* rock-salt AgBr (Fm-3m): GGA-PBEsol α_V/3 (300 K) 28.15 ×10⁻⁶ K⁻¹, mode-averaged Grüneisen parameter at T = 300 K 2.481, C_p(300 K) 52.30 J/(mol K), S_298.15 103.56 J/(mol K) [observed: linear thermal expansion coefficient = 35 10⁻⁶/K (NaCl type), Grüneisen parameter = 2.05 (298 K), heat capacity = 54 J/(mol K) (cubic, 273 K), standard entropy = 107.1 J/(mol K) (bromargyrite, 298 K)]
* Mg₂RhAu (P4/mmm, tetragonal): PET-OMAD-S (machine-learned potential) α_V/3 (300 K) 15.37 ×10⁻⁶ K⁻¹, mode-averaged Grüneisen parameter at T = 300 K 2.043, C_p(300 K) 94.76 J/(mol K), S_298.15 130.60 J/(mol K)
* NaCl-type NaBr: GGA-PBEsol α_V/3 (300 K) 40.92 ×10⁻⁶ K⁻¹, mode-averaged Grüneisen parameter at T = 300 K 1.708, C_p(300 K) 51.64 J/(mol K), S_298.15 86.32 J/(mol K) [observed: linear thermal expansion coefficient = 42 10⁻⁶/K (rocksalt, 293 K), Grüneisen parameter = 1.672 (rock salt, 300 K), heat capacity = 51.38 J/(mol K) (298 K), standard entropy = 87.2 J/(mol K) (298 K)]
* B1 RbCl: PET-OMAD-S (machine-learned potential) α_V/3 (300 K) 37.45 ×10⁻⁶ K⁻¹, mode-averaged Grüneisen parameter at T = 300 K 1.565, C_p(300 K) 51.62 J/(mol K), S_298.15 95.90 J/(mol K) [observed: linear thermal expansion coefficient = 36 10⁻⁶/K (NaCl type), Grüneisen parameter = 1.629 (rock salt, 298 K), heat capacity = 52.4 J/(mol K) (298.15 K, evaluated compilation), standard entropy = 96 J/(mol K) (cubic, 298 K)]
* Na₄MgZn₃As₄ (I4̄2m, tetragonal): PET-OMAD-S (machine-learned potential) α_V/3 (300 K) 26.75 ×10⁻⁶ K⁻¹, mode-averaged Grüneisen parameter at T = 300 K 1.549, C_p(300 K) 296.6 J/(mol K), S_298.15 439.6 J/(mol K)
* Al2Mo (P4/mmm): PET-OMAD-S (machine-learned potential) α_V/3 (300 K) 4.422 ×10⁻⁶ K⁻¹, mode-averaged Grüneisen parameter at T = 300 K 0.722, C_p(300 K) 66.72 J/(mol K), S_298.15 77.49 J/(mol K) [observed: Al2Mo (phase not stated): linear thermal expansion coefficient = 10.1 10⁻⁶/K]
* zincblende GaP: PET-OMAD-S (machine-learned potential) α_V/3 (300 K) 4.856 ×10⁻⁶ K⁻¹, mode-averaged Grüneisen parameter at T = 300 K 0.632, C_p(300 K) 44.02 J/(mol K), S_298.15 54.14 J/(mol K) [observed: linear thermal expansion coefficient = 4.89 10⁻⁶/K (300 K, handbook value), Grüneisen parameter = 0.76 (high-temperature value, thermal expansion), heat capacity = 43.2 J/(mol K) (300 K), standard entropy = 50.5 J/(mol K) (298.15 K, adiabatic calorimetry)]
* AlB₂ (P6/mmm, hexagonal): PET-OMAD-S (machine-learned potential) α_V/3 (300 K) 11.75 ×10⁻⁶ K⁻¹, mode-averaged Grüneisen parameter at T = 300 K 2.021, C_p(300 K) 48.90 J/(mol K), S_298.15 35.28 J/(mol K) [observed: heat capacity = 43.64 J/(mol K) (298.15 K), standard entropy = 34.73 J/(mol K) (298.15 K)]